DFT results

Mo(S2O5)(SO4) (Cc) by r2SCAN+U → Curie–Weiss θ -2.0 K
NiGa2S4 (C2) by r²SCAN → Curie–Weiss θ -81 K [measured: NiGa2S4 (phase not stated): Curie-Weiss temperature = -80 K (printed as magnitude, antiferromagnetic coupling)]
MnP2O7 (P-1) by r2SCAN+U → Curie–Weiss θ 8.4 K
BaCrP2O7 (P-1) by r2SCAN+U → Curie–Weiss θ -3.4 K
Ti4NiAu (P4/mmm) by r²SCAN → Curie–Weiss θ -47 K, spin-wave bandwidth 117 meV
BaCo(PO4)2 (R-3) by r2SCAN+U → Curie–Weiss θ -23 K
MgCo6P4 (P-6m2) by r²SCAN → Curie–Weiss θ 85 K
GdY3S6 (P2_1/m) by r²SCAN → Curie–Weiss θ 2.6 K
CaMn2AsO4 (C2) by r2SCAN+U → Curie–Weiss θ -382 K
TlCaMnCl6 (P-3) by r2SCAN+U+rVV10 → Curie–Weiss θ -49 K
Y8C3S (R-3m) by r²SCAN → Curie–Weiss θ 65 K
Y3ScAg2 (P4/mmm) by r²SCAN (remark: With all its spins parallel, the crystal lies 25 meV per spin above this order in r2SCAN, which is far more than in the model. So its spins don't follow the model, and none of these values can be relied on) → Curie–Weiss θ 601 K, spin-wave bandwidth 361 meV
FeSc2S4 (Fd-3m) by r²SCAN → Curie–Weiss θ -77 K [measured: Curie-Weiss temperature = -45 K (spinel, approximate value)]
HfTi6In (Amm2) by r²SCAN → Curie–Weiss θ -190 K
Li4FeSi2O7 (Cc) by r2SCAN+U → Curie–Weiss θ -0.48 K
VSbO4 (I4_1md) by r²SCAN → Curie–Weiss θ 139 K
Sr2MnNbO6 (I4/m) by r2SCAN+U → Curie–Weiss θ -37 K
Sr2RhRuO6 (C2/m) by r²SCAN → Curie–Weiss θ -56 K
BaV3O8 (P-1) by r2SCAN+U → Curie–Weiss θ 8.6 K [measured: BaV3O8 (P21/m): Curie-Weiss temperature = -26 K (from the magnetic susceptibility, on a polycrystal)]
Li4CrNbTe2O12 (P1) by r²SCAN → Curie–Weiss θ 9.7 K
pyrite-type NiS2 (Pa-3) by r²SCAN → Curie–Weiss θ -359 K [measured: Curie-Weiss temperature = -1500 K (vaesite, fit to data up to about 1000 K, magnetic susceptibility)]
Ti6Ga2N (I4/mmm) by r²SCAN (remark: With all its spins parallel, the crystal lies 6.5 meV per spin above this order in r2SCAN, which is far more than in the model. So its spins don't follow the model, and none of these values can be relied on) → Curie–Weiss θ 323 K
NaIrF5 (C2/c) by r²SCAN (remark: Some of its fitted couplings may be false, so none of these values can be relied on) → Curie–Weiss θ -3.7 K
EuNiGe2 (Cmcm) by r2SCAN+U → Curie–Weiss θ -46 K